| Crystal | Space group | System | Theory | Remark | Result | observed |
|---|---|---|---|---|---|---|
| InMg₅Y₄ | C2/m, no. 12 | - | DFT (r2SCAN) | - | saturation magnetisation μ_0M_s 0.010 T; degree of spin polarisation at the Fermi energy 11 % | - |
| Ni₁₇S₁₈ | R-3m, no. 166 | - | DFT (r2SCAN) | - | ⟨q_Bader⟩(Ni) 0.79 e; ⟨q_Bader⟩(S) -0.75 e | - |
| Sn₄CuS₈ | F-43m, no. 216 | - | r2SCAN+rVV10 | - | shear modulus of elasticity 27 GPa; elastic modulus 70 GPa | - |
| trirutile-type magnesium bismuthate | - | - | hybrid DFT (HSE06) | - | calculated direct band gap 1.21 eV; density 7.91 g/cm³ | optical gap 1.8 eV (at an unstated temperature, on a degenerate n-type polycrystal) |
| Au (110) (Fm-3m) contact on K₂Te (110) (Fm-3m), fit 2 | - | - | r2SCAN+rVV10 with HSE06 band edges | this method failed a lab check: a barrier's change between two metals on one substrate | n-type SBH 1.24 eV; p-type SBH 1.54 eV | - |
| Sn₂In₃PdCa₃ | P-62m, no. 189 | - | rev-vdW-DF2 | - | near-Fermi-level density of states (DOS, window half-width ≈ 0.2 eV) 0.302 states/eV per atom | - |
| TiNiBi₂O₆ | P2₁/c, no. 14 | - | r2SCAN+U | - | Néel transition temperature 11 K; T_MF 16 K; θ_CW -13 K; magnon energy bandwidth 4.3 meV; maximum magnon velocity 2.8 km s⁻¹ | - |
| Na2TiSi4O11·2H2O | P4212 | - | DFT (r2SCAN) | - | hole effective mass in the ab plane 13 m_e; effective mass of holes in the c direction 6.7 m_e | - |
| RhLiCs₂F₆ | P-3m1, no. 164 | - | DFT-PBEsol | - | C33 65.65 GPa; C44 4.34 GPa; ν_VRH 0.336; polycrystalline P-wave velocity 2.871 km s⁻¹; polycrystalline transverse sound velocity 1.425 km s⁻¹; θ_D from elastic constants 185.6 K | - |
| cubic cesium silver bismuth chloride | - | - | r2SCAN+D3(BJ)-ATM | - | ε_∞ (isotropic average) 3.834; n_avg (long-wavelength limit, mean over directions) 1.958; extraordinary minus ordinary refractive index 0.000 | - |
| Ia-3 AgSbF6(110) on F-43m InSb(110) | - | - | r2SCAN+rVV10 | - | separation work 0.69 J m⁻²; d_min (film–substrate) 2.36 Å; interface dipole 1.87 eV | - |
| NpAuGa | P63/mmc | - | DFT (r2SCAN) | - | Fermi-level DOS including spin-orbit effects 0.73 per eV per atom | - |
| MoCa₂BaN₄ | Pmn2₁, no. 31 | - | r2SCAN+SOC | - | SOC-induced valence-band spin splitting 0.00 meV; valence-band spin-splitting coefficient α 0.12 eV Å; spin splitting Δ_CB 0.00 meV | - |
| Sr2Ti3O8 | C2/m | N on O's site, site 4i at 0.09 0 0.4 | hybrid DFT (HSE06) | - | (+3/+2) CTL above the VBM 1.63 eV; (+3/+2) CTL below the CBM 2.86 eV | - |
| InTm₂Na₃Se₆ | C2/m, no. 12 | Tm on the In site, in the growth limit that most favours this defect | r2SCAN+rVV10 with HSE06 band edges | Its formation energy is below zero at every Fermi level, so either the crystal takes up this defect in bulk, or a competing phase that would limit it isn't listed | defect formation energy with E_F halfway between the VBM and CBM -0.20 eV | - |
| ScRuZn2 | I4/mmm | - | phonons alone in r2SCAN, at 300 K | - | r2SCAN electron mean free path at 300 K, including any spin-orbit correction 8.9 nm; ρ_ph(300 K) 15.11 micro-ohm cm | - |
| C₇H₆CoN₄ | C2/c, no. 15 | - | r2SCAN+rVV10 | - | calculated direct band gap 2.14 eV | - |
| NiAs-type chromium monotelluride | - | - | DFT (r2SCAN) | - | worst-axis ρ_0λ 35.5 ×10⁻¹⁶ Ω m²; current spin polarisation P 100 % | - |
| CuHo₂B₈O₁₆ | Pbam, no. 55 | - | r2SCAN+U | - | main component V_zz of the EFG tensor at Cu -18.4 ×10²¹ V/m²; η of the EFG at Cu 0.09; magnitude of e²qQ/h at the Cu site 98.0 MHz; frequency of the uppermost Cu NQR line 49.0 MHz | - |
| MnNaRb₂H₆ | P-3m1, no. 164 | neutral Mn vacancy defect, 60-atom supercell | r2SCAN+rVV10 | doubtful: differences from other cells or methods may come from unequal k-meshes, smearings or other settings | largest local spin magnetic moment μ_spin 2.571 Bohr magnetons | - |
| ZrTi2N3 | P-3m1 | O substituting for N (site 2 of 4), 1 in 24 | hybrid DFT (HSE06) | - | near-Fermi-level density of states (DOS, window half-width ≈ 0.4 eV) 0.296 states/eV per atom | - |
| Co₂Ba₄S₄I₅ | I4/m, no. 87 | - | r2SCAN+rVV10 | - | total spin magnetic moment with spin-orbit coupling 1.00 μB per formula unit | - |
| mercury(II) amidochloride | Pmma, no. 51 | 300 K | r2SCAN+rVV10 | - | κ_L along a 3.3 W/m·K | - |
| CdI2-type manganese diiodide | - | - | r2SCAN+U+rVV10 shifted to the HSE06 gap | - | refractive index n (λ → ∞) 2.18; clamped-ion dielectric permittivity ε(∞) 4.75; refractive index at a wavelength of 589 nm 2.27; long-wavelength Δn 0.052; optical birefringence at 589 nm 0.063; Abbe number 18 | - |